cubic K3Bi | r2SCAN | volume: 39.8 Å³/atom; vs measured: K3Bi (P63/mmc): volume 45.17 Å³/atom (diffraction)
Sc2AlIn5 in I4/mmm | PBEsol | volume: 21.2 Å³/atom
CuAl in P63/mmc | r2SCAN | elastic constant C13: 69.86 GPa | elastic constant C33: 280.0 GPa | elastic constant C44: 51.27 GPa | Drude plasma energy (mean over directions): 6.814 eV | Drude plasma energy (in the basal plane): 6.857 eV | Drude plasma energy (along c): 6.728 eV
Zr5Bi3As in P63/mcm | r2SCAN | energy of formation: -0.66 eV/atom